Calculated properties

| Formula | Symmetry | System | Method | Remark | Result | measured |
|---|---|---|---|---|---|---|
| tetragonal FeMgO4Sc(110) slab | P4122, tetragonal | - | r²SCAN+U | - | E_surf 1.44 J/m² | - |
| Sc3ZrC2Se2 | P3m1 | - | r2SCAN | - | absorption cross section per unit volume of a small sphere in water from 400 to 700 nm 12 μm²/μm³; absorption cross section per unit volume of a small sphere in water from 700 to 1350 nm 3.1 μm²/μm³ | - |
| tetragonal Ca2Ge3Ni4Sn | P-4m2, tetragonal | - | r2SCAN | - | formation energy from the elements -0.49 eV/atom | - |
| orthorhombic Ag2BaS4Ti | I222, orthorhombic | - | r²SCAN + SOC | The undoped crystal's own electrons and holes change the coefficient by 10 μV/K or more up to 10¹⁸ per cm³ at 600 K and up to 10¹⁹ at 900 K, and the second set's often at heavier doping and lower temperature too. Those values hang on the gap, and on giving electrons and holes the same relaxation time. r2SCAN usually makes a gap too narrow. HSE06 gives these bands a gap of 1.25 eV | conductivity-to-relaxation-time ratio (undoped, c direction, 300 K) 3.3e-05 ×10¹⁸ per Ω m s; conductivity-to-relaxation-time ratio (undoped, c direction, 600 K) 0.025 ×10¹⁸ per Ω m s; conductivity-to-relaxation-time ratio (undoped, c direction, 900 K) 0.29 ×10¹⁸ per Ω m s | - |
| CsYTiSe4 | P21/m | - | r²SCAN+rVV10 | - | energy above the convex hull 42 meV atom⁻¹; E_coh 4.66 eV/atom; mass per unit volume 4.46 g/cm^3 | - |
| fcc Au (111) on a tetragonal Y2BiO2 (103) substrate | - | - | r²SCAN+rVV10 | - | work of separation 1.45 J/m²; minimum atom–atom distance between film and substrate 2.53 Å; work function difference (Au minus Y2BiO2) 1.51 eV | - |
| tetragonal Ba3Cl8Pb | I4/mmm, tetragonal | - | r²SCAN+rVV10 shifted to the HSE06 gap | - | zero-frequency electronic refractive index 1.80; ion-clamped dielectric constant 3.25; index of refraction at 589 nm 1.84; optical anisotropy Δn in the long-wavelength limit 0.000; birefringence at a wavelength of 589 nm 0.000; Vd 33 | - |
| trigonal Hg6S3Se2Te | P3m1, trigonal | on the lattice of Cd6S3Se2Te | MACE-MPA-0 (machine-learned potential) | - | lowest zone-centre optic mode frequency (negative when imaginary) 14.56 cm-1 | - |
| orthorhombic IrPtSi4Y2(100) slab | Amm2, orthorhombic | terminated by YPtSi2 over YIrSi2 | r2SCAN | - | work function 4.11 eV | - |
| monoclinic Cl6Hg3S2Zr | P21/c, monoclinic | - | r²SCAN+rVV10 | - | Zr-site Vzz 2.06 ×10²¹ V/m²; quadrupole asymmetry parameter for zirconium 0.31; absolute value of eQV_zz/h at the zirconium nucleus 8.78 MHz; highest-frequency Zr NQR line 2.59 MHz; S-site Vzz -8.63 ×10²¹ V/m²; quadrupole asymmetry parameter for sulfur 0.15 | - |
| monoclinic Cd3Li6MgO12Sb2 | P2, monoclinic | - | r2SCAN | - | formation energy from the elements -1.89 eV/atom | - |
| orthorhombic CuRhSc3 | Cmcm, orthorhombic | - | r2SCAN | - | formation energy from the elements -0.51 eV/atom | - |
| tetragonal NiPd12Pt3 | P4/mmm, tetragonal | - | r2SCAN | - | theoretical band gap 0.00 eV | - |
| zircon-type O4ScV | - | - | r²SCANh | - | volume per atom 11.6 Å^3/atom | volume 11.72 Å³/atom (diffraction) |
| orthorhombic Ge2SSe3 | Fmm2, orthorhombic | - | HSE06 | - | formation energy from the elements 0.04 eV/atom | - |
| CaAuF5 | P-1 | - | r2SCAN | - | mean polar LO phonon energy 32 meV | - |
| Ag2Sc2GeO6 | C2/m | - | r2SCAN | - | Ag rms displacement from equilibrium along a, ⟨u_a²⟩^(1/2), at 298 K 0.145 Å; square root of the b-axis mean-square displacement of Ag at 298 K 0.121 Å; u_rms,∥c(Ag, 298 K) 0.091 Å; Sc rms displacement from equilibrium along a, ⟨u_a²⟩^(1/2), at 298 K 0.067 Å; square root of the b-axis mean-square displacement of Sc at 298 K 0.065 Å; u_rms,∥c(Sc, 298 K) 0.118 Å | - |
| hexagonal SiYZn | P-6m2, hexagonal | - | r2SCAN | - | L* (CIELAB colour) 74; a* (CIELAB colour) -2; CIELAB b* 7; CIELAB chroma C* 7 | - |
| hexagonal BO3PSr3 | P63/mmc, hexagonal | - | r2SCAN | - | B/G ratio 1.47; speed of sound (longitudinal) 5.50 km/s; shear sound velocity 3.28 km/s; mean sound velocity vm 3.64 km/s; Debye temperature (ΘD) 405 K; κL,min 0.94 W m⁻¹ K⁻¹ | - |
| monoclinic AsH2KZn2 | P21/m, monoclinic | - | r2SCAN | - | mh* at 3° from [101] 0.83 m0; hole effective mass along [010] 1.9 m0; mh* at 4° from [10−1] 2.2 m0 | - |
| monoclinic B2F8V | C2/c, monoclinic | - | HSE06 | - | largest unsigned sphere-projected magnetic moment among vanadium sites 2.32 μ_B | - |
| 2H-Se2W | P63/mmc, hexagonal | -1.5% uniaxial strain along [11-20] | rev-vdW-DF2 | - | theoretical direct band gap 1.592 eV | unstrained Se2W (2H, P63/mmc): smallest direct gap 1.73 eV |
| inverse trirutile O6V2W | - | at 600 K | r²SCAN+U | - | a-axis phonon thermal conductivity κph 5.5 W m⁻¹ K⁻¹; κph ∥ b 5.5 W m⁻¹ K⁻¹; κph ∥ c 4.2 W m⁻¹ K⁻¹ | - |
| hexagonal BiInO2 | P63/mmc, hexagonal | - | r2SCAN | - | absolute value of eQV_zz/h at the indium nucleus 157 MHz; highest-frequency In NQR line 26.2 MHz; O-site Vzz 0.51 ×10²¹ V/m²; quadrupole asymmetry parameter for oxygen 0.00; absolute value of eQV_zz/h at the oxygen nucleus 0.316 MHz; highest-frequency O NQR line 0.095 MHz | - |
| orthorhombic CuNi2Y6 | Immm, orthorhombic | - | r2SCAN | - | mean Bader effective charge QB of Y 1.04 e; mean Bader effective charge QB of Ni -1.97 e; mean Bader effective charge QB of Cu -2.30 e | - |
| trigonal BiNi2Se3 | P-3m1, trigonal | - | r2SCAN | - | minimum nickel–selenium bond distance d_min 2.36 Å; minimum bismuth–nickel bond distance d_min 2.74 Å | - |
| hexagonal FeH2O6P2Rb | P63mc, hexagonal | - | r²SCAN+U | without LO-TO splitting | maximum zone-center phonon frequency (no LO-TO splitting) 2560 cm-1 | - |
| TiSi | Cmcm | - | r2SCAN | - | mass per unit volume 4.27 g/cm^3; decomposition energy ΔEd (compound minus competing phases) -40 meV atom⁻¹; E_coh 5.47 eV/atom; density of states at the Fermi level 0.31 per eV per atom | TiSi (Pnma): density 4.21 g/cm³ (X-ray) |
| monoclinic As2MnO7 | P21, monoclinic | - | r²SCAN+U | - | G 34.1 GPa; Young's modulus (Y) 87.2 GPa; negative ratio of transverse to axial strain 0.28; mass per unit volume 4.00 g/cm^3; bulk modulus 58.2 GPa; universal anisotropic index 2.4 | - |
| cubic BaO (100) on a cubic SrTiO3 (100) substrate | - | - | r²SCAN+rVV10 | - | work of separation 2.95 J/m²; minimum atom–atom distance between film and substrate 1.98 Å; interfacial dipole energy -2.88 eV | - |
| trigonal Al2C2Cr3Hf | P3m1, trigonal | - | AM05 | - | volume per atom 12.0 Å^3/atom | - |
| tetragonal BaLi2O4Si | I-42m, tetragonal | +2% biaxial strain in the (100) plane | HSE06 | - | theoretical direct band gap 6.337 eV; median optical transition energy 12.55 eV | - |